First-principles data

At the r²SCAN+rVV10 level, YLaAsTe (R3m, No. 160) shows an electron occupation of the 4p subshell per arsenic atom of 3.8, a normalized first moment of the occupied As 4p projected density of states about E_F of -2.95 eV, an electron occupation of the 5s subshell per tellurium atom of 1.6, a normalized first moment of the occupied Te 5s projected density of states about E_F of -12.20 eV, an electron occupation of the 5p subshell per tellurium atom of 4.5 and a normalized first moment of the occupied Te 5p projected density of states about E_F of -3.87 eV.
According to r²SCAN with HSE06 band edges, a bismuth-for-gallium substitution in wurtzite GaN (P63mc, No. 186) (remark: further charges may be stable) has a PL band width W(300 K) for hole capture by the 0 state of 0.47 eV.
According to r²SCAN+rVV10, Nb2SrSe4 (P212121, No. 19) has a ρ of 5.88 g/cm^3, an energy relative to competing phases of 23 meV atom⁻¹ and an atomisation energy per atom of 5.16 eV atom⁻¹.
According to r²SCAN+SOC, the (0 0 1) surface of PtZrGe (Pnma, No. 62) (7.7 Å film) has a surface energy γ of 2.14 J/m2.
At the r²SCAN+rVV10 with HSE06 band edges level, Ni (100) on top of BaWO4 (001) (remark: this method failed a lab check: a barrier's change between two metals on one substrate) shows an electron barrier height of 1.70 eV and a hole barrier height of 4.51 eV.
At the HSE06 level, CuMnKAs2 (I-4m2, No. 119) shows a calculated bandgap E_g for a single spin orientation of 1.83 eV.
At the r²SCAN+DMFT at 600 K with a fixed double counting level, FeNi7 (Fm-3m) shows a share of the density of states projected onto magnetic ions at the poorer gap edge in dynamical mean-field theory (0 if there is no gap or a wide band sets it) of 0.00 %.
According to r²SCAN+rVV10, ZrZnSr2Se5 (Cmc21, No. 36) has a P_s of 24.7 μC cm⁻², a ferroelectric switching barrier (upper bound) of 67.4 meV atom⁻¹, a potential-well depth of the polar phase (upper limit) of 67.4 meV atom⁻¹, an upper limit on the intrinsic ferroelectric switching field E_sw of 39.0 MV/cm and an excess energy of the non-polar reference phase over the polar crystal of 67.4 meV atom⁻¹.
According to mBEEF, Co4TiGe3 (I4/mmm, No. 139) (at 9 GPa) has a net magnetic moment μ of 0.47 μ_B/atom.
At the HSE06 level, ordered ZrSe0.5S1.5 (C2/m, No. 12) shows a calculated minimum direct band gap of 1.49 eV and a calculated E_g^SOC of 1.27 eV.
At the r²SCAN level, the (0 0 1) surface of NiSc3C4 (Immm, No. 71) (terminated by Sc over 2 C) shows an outward displacement of the outermost Sc atoms relative to the slab centre of -0.08 Å.
According to r²SCAN, Ga2V3NbC2 (P3m1, No. 156) has a Re(ε) at 633 nm of 8.6 and an imaginary dielectric function ε_2(633 nm) of 21.
At the r²SCAN+rVV10 level, UCr2Tl2Se6 (C2/m, No. 12) shows a calculated minimum direct band gap of 0.12 eV and a calculated E_g^SOC of 0.00 eV.
At the r²SCAN level, Ru5WSc4 (P4/mmm, No. 123) shows an imaginary part of the dielectric constant due to interband transitions at 0.5 eV of 59, an imaginary part of the dielectric constant due to interband transitions at 0.75 eV of 25, an imaginary part of the dielectric constant due to interband transitions at 1 eV of 24, an imaginary part of the dielectric constant due to interband transitions at 1.25 eV of 28, an imaginary part of the dielectric constant due to interband transitions at 1.5 eV of 27 and an imaginary part of the dielectric constant due to interband transitions at 2 eV of 24.
At the r²SCAN+rVV10 level, CsHoSiS4 (P212121) (remark: 4f levels left out) shows a ΔE_hull of 0.0 meV atom⁻¹ and a ρ of 4.12 g/cm^3. Measurements on CsHoSiS4 (orthorhombic) find a density of 4.053 g/cm³ (X-ray density).
At the r²SCAN level, AlGa2MgBa (I-4m2, No. 119) shows a mean interband ε″ (800–2500 nm) of 25.
At the HSE06 level, Al2C3N6 (R-3c, No. 167) shows a ΔE_f of -0.42 eV atom⁻¹.
At the r²SCAN + spin-orbit coupling level, electron carriers in ordered In0.5Ga1.5O3 (Cm, No. 8) shows a thermopower at 300 K for a doping level of 1e+18 cm⁻³ of -317 μV/K, a thermopower at 300 K for a doping level of 1e+19 cm⁻³ of -139 μV/K and a thermopower at 300 K for a doping level of 1e+20 cm⁻³ of -37 μV/K.
At the r²SCAN level, V8O (P42/mnm, No. 136) shows a ρ of 6.31 g/cm^3, an energy relative to competing phases of -31 meV atom⁻¹, an atomisation energy per atom of 5.01 eV atom⁻¹ and a total DOS at the Fermi energy of 0.80 per eV per atom.
According to r²SCAN, PdCdO3 (R-3, No. 148) has a basal-plane hole effective mass of 1.6 mₑ and a hole eff. mass (c direction) of 2.8 mₑ.
According to r²SCAN, Fe2Mn (Fmmm, No. 69) (+1.6% biaxial strain in the (001) plane) has an electronic DOS in a window of about ±0.2 eV centered on the Fermi energy of 0.814 states/eV per atom, a mean Fermi speed of 3.478 10⁵ m/s, a spin polarization around the Fermi energy of 48.36 % and a largest local magnetic moment (spin contribution) of 2.432 μ_B.
According to r²SCAN, RhRu2Y4 (R-3m, No. 166) has a V_zz at the Ru nucleus of -0.97 ×10²¹ V/m², an electric field gradient asymmetry η at the ruthenium nucleus of 0.00, a magnitude of the Ru quadrupole coupling constant of 10.8 MHz, a highest nuclear quadrupole resonance frequency of ruthenium of 3.25 MHz, a V_zz at the Rh nucleus of 0.50 ×10²¹ V/m² and an electric field gradient asymmetry η at the rhodium nucleus of 0.00.
At the SevenNet-l3i5 (machine-learned potential) level, Ir3Nb (Pm-3m, No. 221) shows an atomic volume of 15.2 Å³/atom. Experimentally, it has a volume of 14.75 Å³/atom (diffraction).
According to r²SCAN, the 193Ir Mössbauer spectrum of Al3IrZr2 (R-3m, No. 166) has an Ir Mössbauer shift δ (w.r.t. Ir metal) of 0.61 mm/s.
At the r²SCAN+rVV10 shifted to the HSE06 gap level, ScBiSe3 (P21/m, No. 11) shows a RI (long-wavelength limit) of 3.16, an ion-clamped dielectric constant of 10.0, a n at 589 nm of 3.82, a long-wavelength birefringence of 0.201, a double refraction for 589 nm light of 0.400 and a direct optical absorption onset E_onset at 1 μm⁻¹ of 2.02 eV.
At the r²SCAN level, the (001) surface of NaRuBi2O6 (P21/c) (4.0 Å film) (remark: not the ground state) shows a net magnetic moment μ of 0.30 μ_B/atom.
At the r²SCAN+rVV10 level, C9H13FN6O3 (P-1, No. 2) shows an average Bader volume per C atom of 7.5 Å3, an average Bader volume per H atom of 3.9 Å3, an average Bader volume per O atom of 17.5 Å3, an average Bader volume per N atom of 14.8 Å3 and an average Bader volume per F atom of 15.7 Å3.
According to r²SCAN, Pd14MnZr (P4/mmm, No. 123) has a magnetic polarization J of 0.27 T and a Fermi-level spin polarization of -21 %.
According to PBEsol, PbSi5 (Fmm2) (-3% uniaxial strain along [100]) has a calculated band gap E_g of 0.00 eV.
At the r²SCAN level, scheelite-type YAsO4 shows a calculated band gap E_g of 4.79 eV.
According to r²SCAN+rVV10, ordered Sn0.2Ge0.8Te (Immm, No. 71) has an atomic volume of 27.3 Å³/atom.
According to r²SCAN, Pd substituting for Cu in YCuOSe (P4/nmm) (1 in 8) has a substitution energy E_sub of 0.55 eV.